First-principles data

r²SCAN run on barium lanthanum bismuth oxide Ba2LaBiO6 (I4/m) finished: mean Bader basin volume (Ba) = 24.6 Å³, mean Bader basin volume (La) = 17.6 Å³, mean Bader basin volume (Bi) = 12.3 Å³, mean Bader basin volume (O) = 15.2 Å³
r²SCAN run on Mg6InSn2 (Immm) finished: interband ε2 (3 eV) = 7.5, interband ε2 (5 eV) = 1.4
r²SCAN run on strontium iridium germanide Sr2IrGe (Amm2) finished: shear modulus = 21.6 GPa, Young's modulus = 56.3 GPa, Poisson ratio = 0.30, density = 6.50 g/cm³, hydrostatic bulk modulus = 47.0 GPa, universal anisotropy index = 0.26
r²SCAN run on Y3NiGa2Al3 intermetallic (P-62m) finished: field gradient Vzz (Ga) = -7.98 ×10²¹ V/m², field gradient's asymmetry (Ga) = 0.00, quadrupole coupling size (Ga) = 33.0 MHz, highest NQR line (Ga) = 16.5 MHz, field gradient Vzz (Al) = -1.46 ×10²¹ V/m², field gradient's asymmetry (Al) = 0.25
HSE run on TiVInC (P63mc) (remark: without LO-TO splitting) finished: highest zone-center phonon = 675 cm-1
r²SCAN shifted to the HSE06 gap run on rubidium copper mercury fluoride RbCuHgF6 (Imma) finished: refractive index at 589 nm (along a) = 1.72, refractive index at 589 nm (along b) = 1.78, refractive index at 589 nm (along c) = 1.74
r²SCAN run on iron nickel copper nitride Fe2NiCuN (P4/mmm) finished: states at the Fermi level per eV per atom of its element (Fe 3d) = 0.87, states at the Fermi level per eV per atom of its element (Ni 3d) = 0.72, states at the Fermi level per eV per atom of its element (Cu 3d) = 0.22, states at the Fermi level per eV per atom of its element (N 2p) = 0.13
GGA-PBEsol run on Ir2MgGa intermetallic (Fm-3m) finished: electron-phonon coupling constant λ = 0.122, electrons' mean free path at 300 K = 38.25 nm
r²SCAN+rVV10 run on Nb5Zn intermetallic (Cmmm) finished: density of states within about 0.2 eV of the Fermi level = 0.979 states/eV per atom
r²SCAN run on TcZr/a-ZrO2 interface (remark: a learned potential made the glass) finished: work function of the parted electrode = 3.598 eV, unrelaxed work of separation = 3.870 J/m²
r²SCAN+U shifted to the HSE06 gap run on cobalt iron chromium oxide CoFeCrO4 (Imma) finished: refractive index at long wavelengths = 2.25, electronic permittivity = 5.07, refractive index at 589 nm = 2.39, birefringence at long wavelengths = 0.078, birefringence at 589 nm = 0.098, Abbe number = 10
GGA-PBEsol run on Ti2Sn2Te3SSe4 (P1) finished: volume = 30 Å³/atom
r²SCAN run on Sc6PTe3S2 (C2/m) (remark: metallic, and in good metals electrons carry most of the heat) finished: bulk over shear modulus = 1.57, longitudinal sound speed = 5.64 km/s, transverse sound speed = 3.31 km/s, mean sound speed = 3.67 km/s, Debye temperature = 393 K, minimum lattice thermal conductivity = 0.88 W/(m K)
r²SCAN run on lanthanum manganese germanide LaMn3Ge2 (P63/mmc) finished: mean Bader charge (La) = 1.49 e, mean Bader charge (Mn) = 0.34 e, mean Bader charge (Ge) = -1.26 e
HSE run on Pb5H10N2Te2 (C2/c), under 6 GPa pressure finished: calculated band gap = 1.6 eV
r²SCAN run on Sc3Au2Zn intermetallic (P4/mmm) finished: unscreened plasma energy of free electrons = 4.77 eV, least unscreened plasma energy over polarisations = 4.51 eV, lowest plasmon = 12.36 eV, plasmonic quality −ε1/ε2 at 633 nm = 0.25, sunlight absorbed by an opaque piece = 44 %, daylight through a 10 nm film = 47 %
r²SCAN run on ZnBeS2 (P-4m2) finished: electron density of states mass = 0.80 m_e, effective density of conduction states at 300 K = 1.8e+19 per cm³, distance to the next conduction band = 0.00 eV, hole mass = 0.66 m_e, hole density of states mass = 1.4 m_e, effective density of valence states at 300 K = 4.3e+19 per cm³
r²SCAN run on Ca2Zn3Ga4Sn (P-4m2), 119Sn Mössbauer spectrum finished: isomer shift against CaSnO3 or SnO2 (Sn) = 1.89 mm/s, quadrupole splitting (Sn) = 0.61 mm/s, field gradient Vzz (Sn) = -7.35 ×10²¹ V/m², field gradient's asymmetry (Sn) = 0.00
MACE-MPA-0+D3(BJ) (machine-learned potential) run on Mg2HgSe3 (Cc) finished: elastic Debye temperature = 194.8 K
r²SCAN+rVV10 run on silver gold sulfide AgAuS2 (C2/m) finished: bulk over shear modulus = 3.11, longitudinal sound speed = 2.98 km/s, transverse sound speed = 1.42 km/s, mean sound speed = 1.59 km/s, Debye temperature = 175 K, minimum lattice thermal conductivity = 0.44 W/(m K)
HSE06 + spin-orbit coupling run on ZnCu2SiTe2Se2 (C2), free carriers (electrons) finished: highest power factor over relaxation time (with a coefficient of at least 100 microvolt per K, 300 K) = 5.2 ×10¹⁰ W/(m K² s)
r²SCAN run on amorphous Ta63Zr37 alloy (remark: a learned potential made the glass; some cells are partly ordered) finished: harmonic heat capacity (500 K) = 0.167 J/(g K), harmonic heat capacity (600 K) = 0.167 J/(g K)
r²SCAN run on Sr2CaWN4 (Pmn21) finished: largest Pockels coefficient = 3.64 pm/V, largest n3r = 37.0 pm/V, largest n3r over the permittivity along the field = 3.24 pm/V
r²SCAN run on SrGa2Al4 intermetallic (Cmmm) finished: plasma frequency = 6.28 eV, rms Fermi velocity = 8.66 ×10⁵ m/s, resistivity times mean free path = 11.9 ×10⁻¹⁶ Ω m², lowest plasma frequency = 5.30 eV, highest plasma frequency = 6.85 eV, resistivity times mean free path along best axis = 10.6 ×10⁻¹⁶ Ω m²
r²SCAN run on iridium(VI) oxide (P6322) finished: magnetic moment = 0.0 μB/atom
r²SCAN+U run on nickel platinum oxide Ni3PtO5 (C2/m) finished: magnetic moment = 0.0 μB/atom
r²SCAN run on RbGeB3O7 (Pna21) finished: r2SCAN gap without the coupling = 5.49 eV
HSE06 + spin-orbit coupling run on InAs/In0.25Ga0.75As0.3125Sb0.6875 on AlP0.25Sb0.75(001) finished: electron barrier from the first layer into the second = 0.570 eV, hole barrier from the first layer into the second = -0.507 eV, calculated first layer's gap = 0.315 eV, calculated second layer's gap = 0.378 eV
r²SCAN run on Ti5Sn2Sb (Pbam) finished: states at the Fermi level per eV per atom of its element (Ti 3d) = 0.85, states at the Fermi level per eV per atom of its element (Sn 5s) = 0.010, states at the Fermi level per eV per atom of its element (Sn 5p) = 0.12, states at the Fermi level per eV per atom of its element (Sb 5s) = 0.014, states at the Fermi level per eV per atom of its element (Sb 5p) = 0.071
r²SCAN run on copper zinc aluminum sulfide CuZn2AlS4 (I-42m) finished: formation energy = -1.0 eV/atom
r²SCAN run on β-gallium sesquioxide (C2/m), nearest-neighbor Ca_Ga–Hf_Ga pair finished: binding energy (positive if they attract) (Ca_Ga(0) + Hf_Ga(+1) → Ca_Ga–Hf_Ga(+1)) = 0.27 eV, binding energy (positive if they attract) (Ca_Ga(-1) + Hf_Ga(+1) → Ca_Ga–Hf_Ga(0)) = 0.56 eV
r²SCAN run on AlPO4 (R3m) finished: volume = 17 Å³/atom [experimental value: AlPO4 (P3121): volume = 12.86 Å³/atom (diffraction)]